[r2SCAN] Mg4AuIn (Pmmm): hyperbolic bandwidth = 0.00 eV, avg. Im ε_inter for λ from 800 to 2500 nm = 26
[r²SCAN+rVV10] La2H2ICl3 (P3m1): hull distance = 4 meV/atom, cohesive energy per atom = 4.31 eV per atom, crystal density = 4.37 g/cc, formation energy E_f calculated with spin–orbit coupling (SOC) = -1.997 eV per atom
[r2SCAN] MnCoRu4Sn2 (P4/mmm): G-modulus = 95 GPa, elastic modulus = 247 GPa
[r²SCAN+rVV10] Fm-3m ZrB12(110)/F-43m LiAlGe(110) stack (remark: this method failed a lab check: work of separation): separation work = 2.31 J m-2
[r2SCAN] ordered AuAlS0.5Se1.5 (C2): frequency of the lowest Γ-point optical mode (negative values denote imaginary frequencies) = 41.68 cm-1, orientationally averaged electronic relative permittivity ε_r,∞ = 6.713, long-wavelength refractive index n_∞ averaged over polarisation directions = 2.591
[M06-HF] 3R-silver gallate: computed band gap E_g = 10.0 eV [measured: band gap 2.5 eV (3-layer polytype, powder, diffuse reflectance)]
[r²SCAN+rVV10 with HSE06 band edges] Pnma Co2Si(001)/P63/mmc MoSe2(0001) Schottky contact (remark: this method failed a lab check: a barrier's change between two metals on one substrate): n-type Schottky barrier = 0.70 eV, p-type Schottky barrier = 0.71 eV
[r2SCAN] Cs4NaAu3 (Pmm2): L* = 57, CIELAB red-green coordinate a* = -1, b* (CIELAB color) = 6, C*_ab = 6